Q: What does DFT (r2SCAN) give for HfTiCo2Ir2Ga2 (space group P-4m2)?
A: The states at the Fermi level is 0.30 per eV per atom.

Task: estimate the DFT (r2SCAN) result for scheelite CaWO4.
Answer: elastic constant (C11) 153 GPa, elastic constant (C12) 66.9 GPa, elastic constant (C13) 48.3 GPa, elastic constant (C33) 135 GPa, elastic constant (C44) 34.0 GPa and elastic constant (C66) 42.2 GPa
Experimentally, it has a C11 of 143.9 GPa (300 K, ultrasound velocities), a C12 of 65.2 GPa (1.5 K, ultrasound velocities), a C13 of 39.2 GPa (tetragonal, single crystal, 298 K), a C33 of 128 GPa (single crystal, 293 K), a C44 of 34 GPa (single crystal, 293 K) and a C66 of 44.9 GPa (single crystal, 293 K).

Task: estimate the r2SCAN+rVV10 result for amorphous titanium germanium tantalum oxide (Ti0.38Ge0.33Ta0.29O2.145) (remark: a learned potential made the glass).
Answer: harmonic heat capacity (100 K) 0.183 J/(g K), harmonic heat capacity (150 K) 0.272 J/(g K), harmonic heat capacity (200 K) 0.342 J/(g K), harmonic heat capacity (250 K) 0.396 J/(g K), harmonic heat capacity (300 K) 0.437 J/(g K) and harmonic heat capacity (400 K) 0.493 J/(g K)

Q: What does DFT (r2SCAN) give for Zr4MoAu3 (space group P4/mmm)?
A: The states at the Fermi level per eV per atom of its element (Zr 4d) is 1.03, the states at the Fermi level per eV per atom of its element (Mo 4d) is 0.96 and the states at the Fermi level per eV per atom of its element (Au 5d) is 0.15.

Task: estimate the DFT (LDA) result for ScCdGa (space group P-6m2).
Answer: calculated band gap 0.00 eV

Task: estimate the r2SCAN+SOC result for Mg4ZrNb3N8 (space group R-3m).
Answer: density of states within about 0.4 eV of the Fermi level 0.272 states/eV per atom

Task: estimate the DFT (r2SCAN) result for NiRu2IrAl4 (space group R-3m).
Answer: states at Fermi level with spin-orbit coupling 0.17 per eV per atom and cohesive energy with spin-orbit coupling 5.55 eV/atom

Q: What does BEEF-vdW give for TiPtS2Se2 (space group P-3m1) (at 6 GPa)?
A: The volume is 18.9 Å³/atom.

Task: estimate the DFT (r2SCAN) result for InAl4PSb4 (space group R3m) (on the lattice of GaAl4PSb4).
Answer: lowest optical phonon at the zone centre (negative if imaginary) 30.07 cm⁻¹

Task: estimate the SOGGA result for an YbH2O2Cl(010) slab (space group P2_1/m) (7.0 Å film) (remark: 4f levels left out).
Answer: surface electron affinity 2.51 eV

Task: estimate the hybrid DFT (HSE06) result for Sn2SiSeS3 (space group Cm).
Answer: mean distance from Se to its nearest neighbour 2.322 Å and mean distance from S to its nearest neighbour 2.114 Å

Task: estimate the PET-OMat-S (machine-learned potential) result for Hf substituting for Ta in TiTaMoRu (space group F-43m) (1 in 8).
Answer: substitution energy 0.23 eV

Task: estimate the DFT (PBEsol) result for InHfSb (space group P4/nmm).
Answer: density of states within about 0.2 eV of the Fermi level 0.356 states/eV per atom

Q: What does r2SCAN-L give for YWO4 (space group Cmmm)?
A: The volume is 13.1 Å³/atom.

Q: What does r2SCAN+rVV10 give for PdTe4 (space group Pmna)?
A: The electrons per atom (filled shells, Pd 4d) is 9.1, the band centre from the Fermi level (filled shells, Pd 4d) is -4.04 eV, the electrons per atom (filled shells, Te 5s) is 1.9, the band centre from the Fermi level (filled shells, Te 5s) is -11.43 eV, the electrons per atom (filled shells, Te 5p) is 4.1 and the band centre from the Fermi level (filled shells, Te 5p) is -3.13 eV.

Q: What does hybrid DFT (HSE06) give for MnThSe3 (space group Cmcm)?
A: The calculated least direct gap is 1.71 eV and the calculated band gap with spin-orbit coupling is 1.31 eV.

Task: estimate the r2SCAN with HSE06 band edges result for Ge(Te) in Ge(TeO3)2 (space group P2_1/c) (remark: further charges may be stable).
Answer: transition level above valence band (0/-1) 3.02 eV, transition level below conduction band (0/-1) 2.36 eV, transition level above valence band (-1/-2) 3.99 eV and transition level below conduction band (-1/-2) 1.39 eV

Task: estimate the r2SCAN+rVV10 with HSE06 band edges result for a P-6m2 NbN (10-10) contact to Pm-3m KTaO3 (100) (remark: this method failed a lab check: a barrier's change between two metals on one substrate).
Answer: electron barrier -0.200 eV and hole barrier 3.63 eV

Task: estimate the hybrid DFT (HSE06) result for Al(Pt) (site 3 of 3) in Pt5Au (space group P4/mmm) (1 in 20).
Answer: density of states within about 0.4 eV of the Fermi level 0.817 states/eV per atom

Q: What does r2SCAN+rVV10 give for CsNaNpCl6 (space group P-31c)?
A: The magnetic moment is 0.33 μB/atom.

Q: What does hybrid DFT (HSE06) give for LaNi2B2C (space group I4/mmm)?
A: The volume is 11.5 Å³/atom.

Task: estimate the DFT (r2SCAN) result for Cd5S2Se3 (space group R3m) (-0.5% biaxial strain in the (0001) plane).
Answer: energy relative to the unstrained cell 0.380 meV/atom and mean in-plane stress, positive in tension -0.449 GPa

Q: What does DFT (r2SCAN) give for InGaSn6 (space group P4/mmm)?
A: The states at Fermi level with spin-orbit coupling is 0.50 per eV per atom.

Task: estimate the HSE06 + SOC result for CB electrons in Ca2SiB2O7 (space group P-42_1m).
Answer: Seebeck coefficient at 600 K (doping 1e+18 per cm³) -511 μV/K, Seebeck coefficient at 600 K (doping 1e+19 per cm³) -315 μV/K, Seebeck coefficient at 600 K (doping 1e+20 per cm³) -138 μV/K and Seebeck coefficient at 600 K (doping 1e+21 per cm³) -40 μV/K

Q: What does DFT (r2SCAN) give for TlSnF7 (space group P2_1/c)?
A: The energy above hull is 0.0 meV/atom, the cohesive energy is 3.66 eV/atom, the density is 6.01 g/cm³ and the formation energy with spin-orbit coupling is -2.366 eV/atom.

Q: What does DFT (LDA) give for SrPdSb (space group P6_3/mmc)?
A: The density of states within about 0.4 eV of the Fermi level is 0.697 states/eV per atom.

Q: What does r2SCAN shifted to the HSE06 gap give for Cu2ZrSeS2 (space group C2/m)?
A: The calculated onset above band gap is 0.29 eV, the onset of direct absorption at 10 per μm is 2.14 eV, the direct absorption at 589 nm is 9.7 per μm and the efficiency of an ideal solar cell 0.5 μm thick by direct absorption is 24.0 %.

Q: What does N12 give for Ag7Sn (space group Fm-3m)?
A: The lowest optical phonon at the zone centre (negative if imaginary) is 71.81 cm⁻¹.

Task: estimate the r2SCAN+U result for FePa(PO4)2 (space group P-1).
Answer: field gradient Vzz (Fe) 21.3 ×10²¹ V/m², field gradient's asymmetry (Fe) 0.46, field gradient Vzz (P) -0.88 ×10²¹ V/m² and field gradient's asymmetry (P) 0.19

Q: What does r2SCAN+U give for BaV3O8 (space group P2_1/m)?
A: The hole mass (along b) is 3.4 m_e.

Q: What does DFT (r2SCAN) give for URh6Pb (space group P4/mmm)?
A: The interband ε2 (0.5 eV) is 50, the interband ε2 (0.75 eV) is 58, the interband ε2 (1 eV) is 57, the interband ε2 (1.25 eV) is 53, the interband ε2 (1.5 eV) is 39 and the interband ε2 (2 eV) is 30.

Task: estimate the G0W0 from r2SCAN result for CaSnSe2 (space group Imma) (start: r²SCAN).
Answer: least direct gap by G0W0 from r2SCAN 0.77 eV and excess of the least direct gap over the band gap by G0W0 from r2SCAN 0.01 eV